Calculated properties

According to PET-OMat-S (machine-learned potential), tetragonal Zr₂CN [P4/nmm] (superlattice, 2/2 stacking) has a volume of 12.6 Å3/atom.
At the r2SCAN+rVV10 level, orthorhombic aluminum niobate [Pbcn] shows a volume of 10.0 Å3/atom.
According to r2SCAN, tetragonal lithium aluminum hydride [I-4] has a volume of 15.4 Å3/atom. Experiment gives LiAlH4 (P21/c) a volume of 11.47 Å³/atom (diffraction).
At the PBEsol level, galena (PbS) [Fm-3m] (started as rocksalt) shows a volume of 25.6 Å3/atom. Experimentally, it has a volume of 26.06 Å³/atom (250 K, diffraction).